Computed values

Within DFT (r2SCAN), NiPt(CN)6 in Fm-3m is found to have a maximum on-site magnetic moment of 1.69 μB, a saturation magnetization of 0.00 T and an energy change from FM to the most stable non-FM ordering of -2 meV per magnetic atom.

Within r²SCAN+rVV10, AuRuF7 in P2_1/c, monoclinic is found to have a maximum on-site magnetic moment of 1.52 μB, a saturation magnetization of 0.00 T and an energy change from FM to the most stable non-FM ordering of -29 meV per magnetic atom.

Within DFT (r2SCAN), Fe2AgGe in I4/mmm, tetragonal is found to have a maximum on-site magnetic moment of 2.80 μB, a saturation magnetization of 0.00 T, an absolute spin polarisation at the Fermi level of 0.00 % and an energy change from FM to the most stable non-FM ordering of -5 meV per magnetic atom.

Within r²SCAN+rVV10, Sc5GaTe4 in R-3m, rhombohedral (remark: the magnetic order is undecided) is found to have a maximum on-site magnetic moment of 0.11 μB, a saturation magnetization of 0.02 T, an absolute spin polarisation at the Fermi level of 3 % and an energy change from FM to the most stable non-FM ordering of 3 meV per magnetic atom.

FeB-type MnB in Pnma, orthorhombic was studied in r²SCAN+rVV10, where its maximum on-site magnetic moment equals 2.14 μB, its saturation magnetization equals 1.46 T, its absolute spin polarisation at the Fermi level equals 26 % and its energy change from FM to the most stable non-FM ordering equals 116 meV per magnetic atom. When it is measured, the saturation moment per atom is 0.96 μB (extrapolated to 0 K).

Within r²SCAN+rVV10, CrSeBr in Pmmn (remark: the magnetic order is undecided) is found to have a maximum on-site magnetic moment of 2.91 μB, a saturation magnetization of 0.49 T and an energy change from FM to the most stable non-FM ordering of 0.0 meV per magnetic atom.

CoSiTe4 in Cmcm, orthorhombic was studied in r²SCAN+rVV10 (remark: the magnetic order is undecided), where its maximum on-site magnetic moment equals 0.44 μB, its saturation magnetization equals 0.02 T, its absolute spin polarisation at the Fermi level equals 47 % and its energy change from FM to the most stable non-FM ordering equals 2.3 meV per magnetic atom.

CrB2 in P6_3/mmc, hexagonal was studied in DFT (r2SCAN) (remark: the magnetic order is undecided), where its maximum on-site magnetic moment equals 0.27 μB, its saturation magnetization equals 0.00 T, its absolute spin polarisation at the Fermi level equals 0.00 % and its energy change from FM to the most stable non-FM ordering equals -2.8 meV per magnetic atom. As measured, CrB2 (hexagonal C32 (AlB2-type), P6/mmm) has an ordered moment of 0.5 μB (single crystal, for Cr, neutron scattering).

TlMnBr3 in Pnma, orthorhombic was studied in HSEsol, where its maximum on-site magnetic moment equals 4.51 μB, its saturation magnetization equals 0.00 T and its energy change from FM to the most stable non-FM ordering equals -37 meV per magnetic atom.

Within DFT (r2SCAN), Cd16MnSi15N32 in P1, triclinic (remark: the magnetic order is undecided) is found to have a maximum on-site magnetic moment of 2.34 μB, a saturation magnetization of 0.05 T and an energy change from FM to the most stable non-FM ordering of 0.0 meV per magnetic atom.

Within DFT (r2SCAN), YFeScCrN4 in Imma, orthorhombic (remark: the magnetic order is undecided) is found to have a maximum on-site magnetic moment of 3.76 μB, a saturation magnetization of 0.27 T, an absolute spin polarisation at the Fermi level of 99 % and an energy change from FM to the most stable non-FM ordering of -107 meV per magnetic atom.

Within r²SCAN+U, Li3FeAl2O6 in C2/m is found to have a maximum on-site magnetic moment of 3.99 μB, a saturation magnetization of 0.00 T and an energy change from FM to the most stable non-FM ordering of -1 meV per magnetic atom.

Within DFT (r2SCAN), NaBa3Ca3 in I4mm, tetragonal is found to have a maximum on-site magnetic moment of 0.11 μB, a saturation magnetization of 0.02 T and an absolute spin polarisation at the Fermi level of 44 %.

BaRuB in P4/nmm, tetragonal was studied in DFT (r2SCAN) (remark: the magnetic order is undecided), where its maximum on-site magnetic moment equals 0.10 μB and its saturation magnetization equals 0.11 T.

Mn4AsTe2 in I4/mmm, tetragonal was studied in DFT (r2SCAN), where its maximum on-site magnetic moment equals 3.96 μB, its saturation magnetization equals 0.00 T, its absolute spin polarisation at the Fermi level equals 0.00 % and its energy change from FM to the most stable non-FM ordering equals -300 meV per magnetic atom.

Within DFT (r2SCAN), Tb8CrTe13Cl in Cmc2_1, orthorhombic (remark: 4f moments left out; the magnetic order is undecided) is found to have a maximum on-site magnetic moment of 3.10 μB, a saturation magnetization of 0.05 T, an absolute spin polarisation at the Fermi level of 20 % and an energy change from FM to the most stable non-FM ordering of 0.0 meV per magnetic atom.